DFT results

compound & symmetry & expt. & theory & volume [Å³ per atom] \\
\hline
CuZn₂SeO₆ & C2/c, monoclinic & - & r2SCAN+U & 10.6 \\
wurtzite BeO & P63mc & volume = 6.90 Å³/atom (diffraction) & optB88-vdW & 7.0 \\
Ba3ZnTa2O9 & P-3m1 & - & r2SCAN meta-GGA & 13.8 \\
Ni-Ga compound Ni₃Ga & P6₃/mmc, hexagonal & - & r2SCAN meta-GGA & 11.1 \\